## AuSn(10-11) [P63/mmc] on top of NaI(100) [Fm-3m]
r²SCAN+rVV10 results
shortest distance across: 3.12 Å
interface dipole: 0.584 eV

## cubic Cu3WSe4 (space group P-43m)
DFT (r2SCAN) results
site moments (Cu): 0.04 μB
site moments (W): 0.50 μB

## orthorhombic VOF2 (space group Imm2), ↑↑ spin arrangement
LDA+U results
largest spin moment on one atom: 0.764 μB

## AgIn3Sb2Te2 (space group P-4m2), at 300 K
r²SCAN+rVV10 results
frequency below which heat is carried (50%): 29 cm-1
frequency below which heat is carried (90%): 68 cm-1

## Cu(100) [Fm-3m]/CaSb2O6(10-12) [P-31m] Schottky contact, lattice match 2
r²SCAN+rVV10 with HSE06 band edges results
remark: this method failed a lab check: a barrier's change between two metals on one substrate
electron barrier: 0.284 eV
hole barrier: 4.52 eV

## CdIn2TeSSe2 (space group P1)
BLYP+D3(BJ) results
volume: 29.4 Å³/atom

## orthorhombic Y2Cu2MgS5 (space group Cmcm)
r²SCAN+rVV10 results
energy of formation: -1.60 eV/atom

## tetragonal Ru4Al3B2 (space group P4/mmm)
DFT (r2SCAN) results
mean phonon frequency (Ru): 204 cm-1
mean phonon frequency (Al): 307 cm-1
mean phonon frequency (B): 506 cm-1

## monoclinic MgSb2F8 (space group C2/m)
r²SCAN+rVV10 results
energy above hull: 90 meV/atom
cohesive energy: 4.11 eV/atom
density: 4.36 g/cm³
formation energy with spin-orbit coupling: -2.783 eV/atom

## La2Zn3Al5 (space group Ibam)
DFT (r2SCAN) results
field gradient Vzz (La): 5.31 ×10²¹ V/m²
field gradient's asymmetry (La): 0.00
quadrupole coupling size (La): 26.5 MHz
highest NQR line (La): 5.67 MHz

## Fm-3m Ir(110) on P-4m2 InGaP2(112) [zincblende (110)], fit 3
r²SCAN+rVV10 with HSE06 band edges results
remark: this method failed a lab check: a barrier's change between two metals on one substrate
electron barrier: 1.04 eV
hole barrier: 0.739 eV

## TiVPd10 (space group C2/m)
BEEF-vdW results
volume: 15.4 Å³/atom

## Rb2C9 (space group P6/mmm)
DFT (r2SCAN) results
density: 3.32 g/cm³
cohesive energy: 6.34 eV/atom
states at Fermi level: 0.303 per eV per atom

## Mn3PaO6 (space group P1)
r²SCAN+U shifted to the HSE06 gap results
refractive index at 589 nm (at 58° from b): 2.12
refractive index at 589 nm (at 12° from c): 2.47
refractive index at 589 nm (at 15° from a): 2.55

## orthorhombic CoNi2Be3 (space group Cmmm)
DFT (r2SCAN) results
states at the Fermi level per eV per atom of its element (Co 3d): 0.44
states at the Fermi level per eV per atom of its element (Ni 3d): 0.27

## orthorhombic K2AgAlAs2 (space group Ibam)
r²SCAN+rVV10 results
quadrupole coupling size (As): 11.3 MHz
highest NQR line (As): 5.64 MHz

## orthorhombic NbV2Ge6 (space group C222)
DFT (r2SCAN) results
remark: metallic, and in good metals electrons carry most of the heat
bulk over shear modulus: 1.30
longitudinal sound speed: 6.19 km/s
transverse sound speed: 3.81 km/s
mean sound speed: 4.20 km/s
Debye temperature: 507 K
minimum lattice thermal conductivity: 1.3 W/(m K)

## triclinic C12H10Dy2O16 (space group P-1), S_O, Wyckoff position 2i (0.19, 0.44, 0.43), chemical potentials set by the decomposition products
r²SCAN+rVV10 with HSE06 band edges results
formation energy with Fermi level at valence band top (charge +2): -0.02 eV
formation energy with Fermi level at valence band top (charge 0): 1.20 eV
formation energy with Fermi level at valence band top (charge -1): 5.31 eV

## trigonal MgSc2GeO6 (space group P-3m1), biaxially strained by +1.6% in the (0001) plane, cell otherwise fixed
DFT-PBEsol results
computed band gap: 0.00 eV

## C10H12CdN10O4S2 (space group P21/c)
r²SCAN+rVV10 results
field gradient Vzz (Cd): 6.75 ×10²¹ V/m²
field gradient's asymmetry (Cd): 0.87
field gradient Vzz (S): 21.0 ×10²¹ V/m²
field gradient's asymmetry (S): 0.25
quadrupole coupling size (S): 35.2 MHz
highest NQR line (S): 17.8 MHz

## tetragonal Zr3Ru2Cu (space group P4/mmm)
DFT (r2SCAN) results
computed band gap: 0.00 eV

## BAs(110) [F-43m] on top of GaSb(110) [F-43m]
r²SCAN+rVV10 results
work of separation: 1.22 J/m²
shortest distance across: 2.17 Å
interface dipole: 0.84 eV

## orthorhombic Ce2(CN2)NCl (space group Cmmm)
DFT (r2SCAN) results
volume: 17.5 Å³/atom
lab value: volume 17.88 Å³/atom (293 K, diffraction)

## orthorhombic Hg3MnS4 (space group Pmn21)
r²SCAN+rVV10 results
mean spins with what they induce (Mn): 5 μB

## orthorhombic Ba2OTe (space group Cmcm)
r²SCAN+rVV10 shifted to the HSE06 gap results
refractive index at long wavelengths: 2.18
electronic permittivity: 4.76
refractive index at 589 nm: 2.32
birefringence at long wavelengths: 0.019
birefringence at 589 nm: 0.037
onset of direct absorption at 1 per μm: 2.57 eV

## triclinic MgZn15Ge16As8P24 (space group P1)
r²SCANh results
volume: 20.6 Å³/atom

## ErAs(100) [Fm-3m] on top of InGaO3(11-20) [P63/mmc]
r²SCAN+rVV10 results
remark: this method failed a lab check: work of separation
work of separation: 2.43 J/m²

## orthorhombic Zr2Cu2Si3 (space group Cmcm)
DFT (r2SCAN) results
remark: metallic, and in good metals electrons carry most of the heat
bulk over shear modulus: 1.99
longitudinal sound speed: 6.45 km/s
transverse sound speed: 3.53 km/s
mean sound speed: 3.94 km/s
Debye temperature: 474 K
minimum lattice thermal conductivity: 1.2 W/(m K)

## rhombohedral BaSnO3 (space group R-3)
DFT (r2SCAN) results
volume: 16.2 Å³/atom
lab value: BaSnO3 (Pm-3m): volume 13.87 Å³/atom (diffraction)

## I-42d AgInS2(110) on F-43m CuBr(110)
r²SCAN+rVV10 with dielectric-dependent hybrid r²SCAN band edges results
remark: not checked against measurements
valence offset (film less substrate): -0.40 eV
conduction offset (film less substrate): -1.32 eV

## Ba2CaS3 (space group Immm)
hybrid DFT (HSE06) results
computed band gap: 3.11 eV

## MgFeGeO4 (space group Imma)
r²SCAN+U results
rms displacement at 298 K (Ge, a): 0.056 Å
rms displacement at 298 K (Ge, b): 0.056 Å
rms displacement at 298 K (Ge, c): 0.056 Å
rms displacement at 298 K (O, a): 0.070 Å
rms displacement at 298 K (O, b): 0.070 Å
rms displacement at 298 K (O, c): 0.070 Å